First-principles data

When Ru2LaP2 (I4/mmm) is measured, the Sommerfeld coefficient is 11.5 mJ/(mol K²) (by heat capacity, on single crystals). We ran PBEsol with the coupling to phonons on Ru2LaP2 (I4/mmm) and found that its Sommerfeld constant γ is 9.27 mJ/(mol K²).
When MgPbGe2O6 (R-3) is calculated with a learned potential, harmonic, on a structure that the potential relaxed and DFT didn't, the first phononic band gap edge ratio from a machine-learned interatomic potential (upper/lower, 1 when there is no gap) is 1.03, the ZPE (MLIP) is 75.1 meV/atom and the harmonic lattice entropy at 298 K from ML force field phonons is 174 J/(mol K).